Calculations on KVO3 in Pbcm, #57 with HSE06 yield a calculated direct band gap of 4.65 eV. Experimentally, KVO3 (Pbcm) has a band gap of 3.1 eV (powder, 295 K, diffuse reflectance). With HSE06, we obtain for ordered Ba0.5Sr0.5MoO4 in P-3m1, #164 a calculated direct band gap of 6.14 eV and a theoretical density of 3.73 g/cm3. In experiments on Ba0.5Sr0.5MoO4 (alloy, I41/a), the band gap is 4.71 eV (nanostructure, UV-visible absorption). Calculations on cubic double perovskite Sr2GaSbO6 with HSE06 yield a calculated direct band gap of 3.03 eV, a theoretical density of 6.31 g/cm3 and a decomposition energy ΔE_d (compound minus competing phases) of 20 meV/atom. Experimentally, Sr2GaSbO6 (tetragonal, I4/m) has a density of 6.22 g/cm³. Calculations on BaLaI5 in P21/m with HSE06 yield a calculated direct band gap of 3.15 eV.